DFT results

r2SCAN gives tetragonal IrLaGe [No. 109] a net magnetization of 0.0 μB per atom.
r2SCAN gives cubic NiCa6O8 [No. 225] a net magnetization of 0.0 μB per atom.
r2SCAN+U+rVV10 predicts that rhombohedral Mn2HgCs3Br9 [No. 160] has a net magnetization of 0.0 μB per atom.
r2SCAN+rVV10 predicts that vacancy-ordered double perovskite SnCs2Cl6 has a net magnetization of 0.0 μB per atom.
r2SCAN predicts that hexagonal InRh3 [No. 194] has a net magnetization of 0.0 μB per atom.
vdW-DF-cx gives CaPbS2 [P4/mmm] a net magnetization of 0.0 μB per atom.
PBEsol gives LiSrPo3 [Cmcm] a net magnetization of 0.0 μB per atom.
PBEsol gives Y2ZnH2 [I4/mmm] a net magnetization of 0.0 μB per atom.
r2SCAN gives rhombohedral Ca2Li2O3 [No. 166] a net magnetization of 0.0 μB per atom.
r2SCAN predicts that beta-GeTe has a net magnetization of 0.0 μB per atom.
HSE06 gives Li2MgCdSb2 [P-4m2] a net magnetization of 0.0 μB per atom.
r2SCAN+rVV10 gives cubic InTl2LiCl6 [No. 225] a net magnetization of 0.0 μB per atom.
PBE gives monoclinic AlBO3 [No. 15] a net magnetization of 0.0 μB per atom.
r2SCAN predicts that rhombohedral Ga2Co3Fe12Th2 [No. 166] has a net magnetization of 1.8 μB per atom.
r2SCAN gives tetragonal In2Ge3O2 [No. 113] a net magnetization of 0.0 μB per atom.
r2SCAN gives A-site-ordered perovskite BaLaCo2O6 [P4/mmm] (remark: doubtful) a net magnetization of 0.5 μB per atom. Experiment gives BaLaCo2O6 (P4/mmm) a saturation moment per atom of 0.4 μB (5 K, SQUID magnetometry).